crystal  symmetry  case  functional  result  lab value
Ba₄S₃Se  Pm3̄m, #221  -  HSE06 hybrid DFT  calculated minimum direct band gap 3.017 eV  -
InBiO₄  P2/c, #13  +3% biaxial strain in the (001) plane  SOGGA11  calculated minimum direct band gap 0.206 eV  -
ZrS₂ (zirconium disulphide)  P6₃mc, #186  on the lattice of ZrSe2  DFT-LDA  calculated minimum direct band gap 1.515 eV  -
AuCl₃ (auric chloride)  P2₁/c, #14  -1% biaxial strain in the (001) plane  GW (G0W0 from r2SCAN)  calculated minimum direct band gap 3.677 eV  -
Sc₃GaO₆  P3̄m1, #164  -  mTASK  calculated minimum direct band gap 4.113 eV  -
Cu2HgIn2S5  Cm  -  HSE06 hybrid DFT  calculated minimum direct band gap 0.795 eV  -
SnMoS₄  R3m, #160  -  r2SCANh+SOC  calculated minimum direct band gap 1.413 eV  -
fluorite-type strontium dichloride  Fm3̄m, #225  +2.4% biaxial strain in the (111) plane, other dimensions held  HSE06 hybrid DFT  calculated minimum direct band gap 6.619 eV  unstrained SrCl2 (Fm-3m): band gap = 7.5 eV (Cl K and L2)
CaSe (calcium monoselenide)  R3̄m, #166  -  r2SCAN+D3(BJ)  calculated minimum direct band gap 2.834 eV  CaSe (Fm-3m): smallest direct gap = 4.9 eV
ZrTiPd₂Si₂  R3m, #160  +1.6% biaxial strain in the (11-20) plane  GGA-PBEsol  calculated minimum direct band gap 1.062 eV  -
RbSrCl2Br  P4/mbm  (100) surface, 7.6 Å film  MVS  calculated minimum direct band gap 6.006 eV  -
BaSr₂Bi₂  P3̄m1, #164  on the lattice of BaSr2Sb2  revPBE0  calculated minimum direct band gap 2.107 eV  -
InGa₅BP₇  R3m, #160  -  HSE12s  calculated minimum direct band gap 0.699 eV; harmonic mean of the directional hole effective masses 0.346 m_e  -
SiO₂ (silicon(IV) oxide)  C2, #5  -0.75% uniaxial strain along [100]  PBE0  calculated minimum direct band gap 8.343 eV  unstrained SiO2 (P42/mnm): optical gap = 8.75 eV (single crystal, 290 K, optical absorption threshold)
Be₃CdSe₂Te₂  R3m, #160  -  M06-SX  calculated minimum direct band gap 2.644 eV  -
Mo2S2SeTe  C2/m  -  HSE06+D3  calculated minimum direct band gap 1.781 eV  -
W₃MoSe₈  P6̄m2, #187  +1.2% biaxial strain in the (0001) plane  r2SCAN+rVV10  calculated minimum direct band gap 1.201 eV  -
MgZnO₂  R3̄m, #166  -  GGA-PBEsol  calculated minimum direct band gap 2.246 eV  MgZnO2 (alloy, P63mc): band gap = 4.5 eV (film)
Li6TaBiO8  Fmm2  -3% uniaxial strain along [010]  r2SCAN meta-GGA  calculated minimum direct band gap 2.659 eV  -
Mg3ZnO4  Pm-3m  -1.5% uniaxial strain along [111]  QSGW  calculated minimum direct band gap 7.250 eV  -
InBN₂  P4̄m2, #115  -1.5% uniaxial strain along [001]  DD-RSH-CAM  calculated minimum direct band gap 2.130 eV  -
SnBiSe3  R-3  -  evGW@r2SCAN  calculated minimum direct band gap 0.778 eV  -
Cu₂ZnSiS₄ (CZSiS)  Pc, #7  -  r2SCAN+D4  calculated minimum direct band gap 2.202 eV  Cu2ZnSiS4 (wurtz-stannite, Pmn21): smallest direct gap = 3.32 eV (300 K)
chalcopyrite CdGeP2  I-42d  -  HISS  calculated minimum direct band gap 2.254 eV  band gap = 1.8 eV
Al2SSe2  Imm2  -  r2SCAN+D3(BJ)  calculated minimum direct band gap 2.666 eV  -
LiMgGaO₃  Imm2, #44  -  DSH  calculated minimum direct band gap 6.830 eV  -
ScHfNO₂  I2₁2₁2₁, #24  +2% biaxial strain in the (001) plane, other dimensions held  r2SCAN meta-GGA  calculated minimum direct band gap 2.955 eV  -
C8H12S4  P-1  -  BEEF-vdW  calculated minimum direct band gap 1.641 eV  -
MgYGaO₄  Imma, #74  on the lattice of MgScGaO4  GW (G0W0 from HSE06)  calculated minimum direct band gap 5.885 eV  -
KIBr₂  R3̄m, #166  -  HSE06 hybrid DFT  calculated minimum direct band gap 3.119 eV; harmonic mean of the directional hole effective masses 2.061 m_e  -
Zr₃SSe₅  Cm, #8  -  HSE06 hybrid DFT  calculated minimum direct band gap 1.184 eV  -
C₆F₄I₂  P2₁/c, #14  -2% biaxial strain in the (001) plane  r2SCAN+rVV10+SOC  calculated minimum direct band gap 3.215 eV  -